First-principles data

Q: What does GAM give for Ga1 Mn8 (space group I4/mmm, #139) (remark: doubtful: a missing or small moment may come from starting with too little spin, or none)?
A: The average volume per atom is 11.0 Å³ per atom.

Q: What does HSE12s give for Co1 Ge3 Ni1 Pd1 Pt3 Si3 (space group Pm, #6) ((1,1) superlattice)?
A: The average volume per atom is 13.9 Å³ per atom.

Task: estimate the DFT (r2SCAN) result for TaTi3Si4C8 (space group R3m) (at 8 GPa).
Answer: average volume per atom 11.4 Å³ per atom

Task: estimate the r2SCAN+rVV10 result for CeAgTeSe (space group R-3m).
Answer: average volume per atom 28.6 Å³ per atom

Task: estimate the DFT (r2SCAN) result for Ir7 V3 (space group C2/m, #12).
Answer: average volume per atom 13.8 Å³ per atom

Q: What does DFT (r2SCAN) give for Fe1 Mo2 Ni6 (space group C2/m, #12)?
A: The average volume per atom is 11.6 Å³ per atom.

Task: estimate the DFT (r2SCAN) result for Cr1 Sb2 Sc6 (space group P-62m, #189).
Answer: average volume per atom 23.0 Å³ per atom

Q: What does MACE-MPA-0+D3(BJ) (machine-learned potential) give for Ag1 Ca1 Cl1 Se1 (space group R-3m, #166) (-1.5% (0001) biaxial strain)?
A: The average volume per atom is 23.8 Å³ per atom.

Q: What does vdW-DF3-opt2 give for thorium(IV) sulfide (space group P4/nmm, #129)?
A: The average volume per atom is 22.6 Å³ per atom.
In experiments on ThS2 (Pnma), the volume is 22.29 Å³/atom (diffraction).

Task: estimate the DFT (r2SCAN) result for a disordered solid solution of CuGa0.125B0.875S2 (space group I-42d, #122).
Answer: average volume per atom 14.6 Å³ per atom

Q: What does hybrid DFT (HSE06) give for Ti3S (space group Cmcm)?
A: The average volume per atom is 14.8 Å³ per atom.

Task: estimate the DFT (r2SCAN) result for La5Pd2Al3 (space group Cmcm).
Answer: average volume per atom 27.2 Å³ per atom

Q: What does optB88-vdW give for Na2 S4 Si1 Zn1 (space group I-4, #82)?
A: The average volume per atom is 22.1 Å³ per atom.

Q: What does DFT (r2SCAN) give for As1 K1 Rb2 (space group P6_3/mmc, #194)?
A: The average volume per atom is 40.7 Å³ per atom.

Q: What does DFT (r2SCAN) give for Sc2CoSn (space group P4/mmm) (remark: doubtful: it relaxed to a cell whose proportions differ from the given one's by over 8%)?
A: The average volume per atom is 19.2 Å³ per atom.

Task: estimate the DFT (r2SCAN) result for Co1 Fe1 In2 Ir2 Ti2 (space group P-4m2, #115).
Answer: average volume per atom 15.2 Å³ per atom